First-principles data

Q: What does DFT-r2SCAN give for La2CuAu (No. 31)?
A: The V/N is 26 A^3/atom.

Q: What does DFT-PBEsol give for MnFe3Co2Ni2 (No. 38) (pressure: 20 GPa)?
A: The V/N is 10 A^3/atom.

Task: estimate the rVV10 result for HfZrPtSe6 (No. 156) (ε_biax = -0.5% in the (0001) plane).
Answer: V/N 25 A^3/atom

Q: What does DFT-r2SCAN give for MgAg2MnO4 (No. 10) (ε_biax = -2.25% in the (001) plane)?
A: The V/N is 11 A^3/atom.

Task: estimate the MS-PBEl result for MgAs2O6 (No. 162).
Answer: V/N 10 A^3/atom

Task: estimate the PET-MAD-S 1.6 (machine-learned potential) result for Rh2Al3 (I4/mmm).
Answer: V/N 14 A^3/atom

Task: estimate the DFT-r2SCAN result for chalcopyrite CaGeN2.
Answer: V/N 13 A^3/atom

Task: estimate the DFT-r2SCAN result for Ca3Sc2S5 (No. 166).
Answer: V/N 20 A^3/atom

Q: What does DFT-r2SCAN give for BaB2GeO6 (R-3) (-1.5% uniaxial strain along [0001])?
A: The V/N is 12 A^3/atom.

Q: What does DFT-r2SCAN give for Sr3ZrTi2O9 (No. 12)?
A: The V/N is 13 A^3/atom.

Q: What does DFT-r2SCAN give for AlMo4N5 (No. 160)?
A: The V/N is 10 A^3/atom.

Q: What does DFT-r2SCAN give for CeGdCu2O2Se2 (No. 99)?
A: The V/N is 17 A^3/atom.

Q: What does DFT-HSE06 give for wurtzite-derived BeCN2?
A: The V/N is 6 A^3/atom.

Task: estimate the DFT-r2SCAN result for Sc4ZrV2Fe8 (I41/a).
Answer: V/N 15 A^3/atom

Q: What does r²SCAN+rVV10 give for HfMo2O5 (No. 2)?
A: The V/N is 11 A^3/atom.

Q: What does BLYP give for antimony telluride iodide (SbTeI) (No. 12) (remark: it relaxed far from the starting structure)?
A: The V/N is 72 A^3/atom.
Experiment gives it a volume of 34.63 Å³/atom (diffraction).

Task: estimate the MS1 result for La2PdCu (No. 38).
Answer: V/N 25 A^3/atom

Task: estimate the SevenNet-0 (machine-learned potential) result for PbSe (P21/m) (at 1.5 GPa).
Answer: V/N 33 A^3/atom
In the lab, PbSe (Fm-3m) at ambient pressure shows a volume of 28.67 Å³/atom (298 K, diffraction).

Q: What does DFT-r2SCAN give for Tl2NiPu3O12 (No. 12)?
A: The V/N is 17 A^3/atom.

Q: What does r²SCAN+rVV10 give for Ag2InSbS4 (No. 31)?
A: The V/N is 24 A^3/atom.

Q: What does optB88-vdW give for Hg5Cu3 (No. 123)?
A: The V/N is 19 A^3/atom.

Task: estimate the DFT-r2SCAN result for neodymium(II) oxide (NdO) (No. 225).
Answer: V/N 16 A^3/atom

Task: estimate the DFT-r2SCAN result for cerussite (lead(II) carbonate) (No. 62).
Answer: V/N 13 A^3/atom
Measurements on PbCO3 (Pnma) find a volume of 13.54 Å³/atom (diffraction).

Task: estimate the DFT-r2SCAN result for CaLa3GaSi3 (No. 25).
Answer: V/N 26 A^3/atom

Q: What does r²SCAN+U give for La3MoO6 (No. 148)?
A: The V/N is 17 A^3/atom.

Q: What does DFT-PBEsol give for HfZrVSe6 (No. 156)?
A: The V/N is 22 A^3/atom.

Q: What does r²SCAN+D3(BJ) give for Sn3Se4Te2 (No. 164) ([11-20] axis strained uniaxially by -1.6%)?
A: The V/N is 28 A^3/atom.

Task: estimate the r²SCAN+rVV10 result for BaAl5 (No. 191).
Answer: V/N 22 A^3/atom

Task: estimate the DFT-PBEsol result for Mo6B2Ge (No. 149).
Answer: V/N 15 A^3/atom

Task: estimate the HSEsol result for HfTiCu4In2 (No. 123).
Answer: V/N 15 A^3/atom

Task: estimate the vdW-DF-cx result for RbKAgSb (No. 40).
Answer: V/N 35 A^3/atom

Task: estimate the DFT-PBEsol result for Eu2Zn2SiGe (No. 187) ((1+1) SL).
Answer: V/N 21 A^3/atom